DFT results

At the r2SCAN meta-GGA level, C54 TiGe2 [Fddd] shows a shear modulus G of 92 GPa and an E-modulus of 221 GPa. According to r2SCAN+rVV10, Cd3TeS2 [Fdd2] (at 300 K) has a 100 × F_cubic/F_harmonic at classical thermal displacements of 23, a percentage share of four-phonon interactions in the scattering of heat-conducting phonons of 22 and a 100 × κ_C/(κ_P + κ_C) of 7. At the r2SCAN+rVV10 level, monoclinic AsS2 [C2] shows a shortest S–S bond length of 2.05 angstrom and a d_NN(As–S) of 2.26 angstrom. At the r2SCAN meta-GGA level, Sr2Ca6Ir [Fm-3m] shows a ratio of absorption cross-section to particle volume for a small sphere suspended in water at wavelengths of 400 to 700 nm of 55 μm²/μm³ and a ratio of absorption cross-section to particle volume for a small sphere suspended in water at wavelengths of 700 to 1350 nm of 7.8 μm²/μm³. At the HSE06+D3 level, cubanite (CuFe2S3) [Pnma] (remark: D3 may have made this false) shows a calculated minimum direct energy gap of 1.98 eV. According to HSE06 hybrid DFT, Ta3Tl [P4/mmm] (at 4.5 GPa) (remark: without LO-TO splitting) has a highest optical phonon frequency at Γ of 193 cm⁻¹. According to GGA-PBEsol, SrRh2B2 [Fddd] has a density of electronic states g(E) within roughly 0.4 eV on either side of the Fermi level of 0.242 states/eV per atom. At the r2SCAN+rVV10 level, monoclinic potassium sodium molybdenum sulfide KNaMoS4 [P21/m] shows a d_NN(Mo–S) of 2.17 angstrom, a d_NN(Na–S) of 2.91 angstrom and a d_NN(K–S) of 3.17 angstrom. According to r2SCAN+rVV10, BaPtAs2 [P2/m] has a Ba 5p orbital occupancy per atom of 6.0, a normalized first moment of the occupied Ba 5p projected density of states about E_F of -13.87 eV, a Pt 5d orbital occupancy per atom of 9.0, a normalized first moment of the occupied Pt 5d projected density of states about E_F of -3.77 eV, an As 4s orbital occupancy per atom of 1.7 and a normalized first moment of the occupied As 4s projected density of states about E_F of -11.29 eV. At the r2SCAN+rVV10 level, monoclinic cesium terbium thulium sulfide Cs3Tb2TmS6 [C2/m] shows an energy separation between the two highest valence bands of 0.00 eV. At the r2SCAN+rVV10 level, amorphous Pb29Zn17La10Te44 oxide (remark: a learned potential made the glass; this method failed its lab check; its conductivities tend to be low) shows an Allen–Feldman thermal conductivity κ_AF at room temperature of 0.410 W/(m·K) and a thermal diffusivity D at room temperature of 0.206 mm²/s. At the r2SCAN meta-GGA level, tetragonal barium iridium oxide Ba2IrO4 [P4/mmm] shows a critical temperature for antiferromagnetic order of 51 K, a mean-field transition temperature T_MF of 99 K, a Weiss temperature θ_W of -112 K, a width of the magnon spectrum of 18 meV, a maximum magnon propagation speed of 10 km/s and a lowest magnon propagation speed of 5.1 km/s. When Ba2IrO4 (I4/mmm) is measured, the Néel temperature is 243 K (by resonant magnetic x-ray scattering, on a single crystal). At the r2SCAN meta-GGA level, tetragonal magnesium lanthanum gold germanide MgLaAuGe2 [I-4m2] shows a room-temperature resistivity of 94 μΩ·cm. According to r2SCAN meta-GGA, tetragonal yttrium cobalt palladium silicide YCoPdSi2 [I-4m2] has a formation energy from the elements of -0.8 eV atom⁻¹. According to r2SCAN+rVV10 with HSE06 band edges, Na on the Hg site in tetragonal silver mercury iodide Ag2HgI4 [P-42m] (remark: further charges may be stable) has a no. of unpaired electrons for defect charge 0 of 1 and a no. of unpaired electrons for defect charge -1 of 0.00. At the r2SCAN meta-GGA level, orthorhombic lanthanum rhodium nitride LaRhN3 [Cmmm] shows an unscreened Drude plasma energy of 2.62 eV, a lowest bare plasma energy over all polarisations of 2.06 eV, a lowest volume plasmon energy E_p of 11.63 eV, a solar-weighted absorptance of an optically thick sample of 56 %, a luminous transmittance of a 10 nm thick film of 31 % and a bandwidth of hyperbolic dispersion of 0.00 eV. At the r2SCAN + spin-orbit coupling level, cubic lutetium thallium carbide Lu3TlC [Pm-3m] (remark: The undoped crystal's own electrons and holes change the coefficient by 10 μV/K or more up to 10²⁰ per cm³ at 300 K, up to 10²⁰ at 600 K and up to 10²¹ at 900 K, and the second set's often at heavier doping and lower temperature too. Those values, of which some even have their sign reversed, hang on the overlap, and on giving electrons and holes the same relaxation time. r2SCAN can close a real gap. HSE06 gives these bands no gap) shows an intrinsic electron or hole concentration at room temperature of 5e+19 cm⁻³, an intrinsic electron or hole concentration at 600 K of 9.5e+19 cm⁻³ and an intrinsic electron or hole concentration at 900 K of 1.8e+20 cm⁻³. According to r2SCAN+rVV10, tetragonal silver indium gallium selenide Ag2InGaSe4 [I-4] (T = 300 K) has a median heat-carrier MFP of 4.0 nm, a κ-weighted median phonon speed of 1.3 km/s and a κ-weighted median phonon relaxation time of 3.3 ps. According to r2SCAN+U shifted to the HSE06 gap, tetragonal magnesium vanadium oxide MgV4O9 [P4/n] has an index of refraction at 589 nm for light polarized perpendicular to the c-axis of 1.97 and a refractive index n_c at 589 nm of 2.26. According to r2SCAN meta-GGA, rhombohedral barium palladium fluoride BaPdF6 [R-3] has a d_NN(Pd–F) of 1.91 angstrom and a d_NN(Ba–F) of 2.68 angstrom. At the r2SCAN meta-GGA level, cubic La2AgSn intermetallic [Fm-3m] shows an intraband plasma frequency of 2.37 eV, an rms band velocity at the Fermi level of 3.91 ×10⁵ m/s, a ρ·λ of 40.0 ×10⁻¹⁶ Ω m² and a transport spin polarization of 71 %. According to HISS+SOC, a (1 1 0)-oriented surface of tetragonal MoPtPdNi intermetallic [P4mm] (5.7 Å thick layer) has a calculated band gap E_g of 0.0 eV. At the r2SCAN meta-GGA level, monoclinic YZrAu intermetallic [P21/m] shows a slope of ln(magnetic moment) vs. ln(volume) of 1.56 and an incompressibility K of 83.6 GPa. According to r2SCAN meta-GGA, trigonal potassium actinium zinc hydride KAcZn2H8 [P-3] has a calculated smallest same-k valence-to-conduction gap with SOC of 3.49 eV.